First-principles data

Task: estimate the r²SCAN result for Ba₃ScSe₄F (space group #140).
Answer: density 4.88 g/cm³ and cohesive energy 4.79 eV/atom

Task: estimate the HSE result for hexagonal Na3Bi (space group P63/mmc).
Answer: computed least direct gap 0.22 eV, density 3.75 g/cm³ and energy above competing phases -239 meV/atom
Experiment gives it a density of 3.7 g/cm³. Experiment gives Na3Bi (bilayer (two triple layers), (001) oriented, P63/mmc) a band gap of 0.41 eV (few layers, film, 2 layers, 5 K, scanning tunnelling spectroscopy).

Task: estimate the r2SCANh result for InAlP2 (space group P-4m2).
Answer: computed band gap 2.37 eV
Measurements on Al0.5In0.5P (alloy, F-43m) find a smallest direct gap of 2.61 eV (film, 6e+17 carriers per cm³, p-type cladding layer in laser structure, photoreflectance).

Q: What does r²SCAN give for TiNb₂Ni₄Pt₃ (space group #8)?
A: The density is 12.63 g/cm³, the cohesive energy is 5.88 eV/atom and the states at Fermi level is 0.45 per eV per atom.

Task: estimate the r²SCAN result for Ta₂AuC (space group #194).
Answer: formation energy -0.49 eV per atom

Task: estimate the GGA-PBEsol result for WSiC₂ (space group #186) (remark: without LO-TO splitting).
Answer: highest zone-center phonon 781 cm⁻¹

Task: estimate the linear response in PBEsol result for Hf₂Hg (space group #139).
Answer: electron-phonon coupling λ 0.83

Task: estimate the r²SCAN result for ScRe₅B₃ (space group #69).
Answer: density 15.70 g/cm³, cohesive energy 6.97 eV/atom and states at Fermi level 0.56 per eV per atom

Q: What does GGA-PBEsol give for Li5TlS4 (space group P-3m1)?
A: The volume is 18.3 Å³ per atom.

Task: estimate the r²SCAN result for K2NaMoF6 (space group Fm-3m).
Answer: spin polarisation of a current along its best direction 0.0 %, largest altermagnetic splitting 0.00 eV and mean altermagnetic splitting 0.000 eV

Q: What does r²SCAN give for PtRh₂O₄ (space group #14)?
A: The magnetic moment is 0.00 μB per atom.

Task: estimate the GGA-PBE result for MnRhAs (space group #129).
Answer: density 8.43 g/cm³, energy above competing phases 67 meV/atom, cohesive energy 4.47 eV/atom and states at Fermi level 0.30 per eV per atom

Q: What does GGA-PBEsol give for ZnO (space group #216) (at 3 GPa)?
A: The electron effective mass is 0.12 electron masses.
Experiment gives ZnO (wurtzite, P63mc) at ambient pressure an electron mass of 0.28 m_e (isotropic).

Task: estimate the spin-polarised G₀W₀@HSE06 result for cubic SrMnO₃.
Answer: margin from the conduction edge up to the lowest empty d level by G0W0 from HSE06 0.00 eV

Q: What does GGA-PBEsol give for Na₂ZnSnO₄ (space group #1)?
A: The electron effective mass is 0.29 electron masses.

Q: What does HSE give for K₂Ag₂SnTe₄ (space group #42)?
A: The computed band gap is 0.99 eV.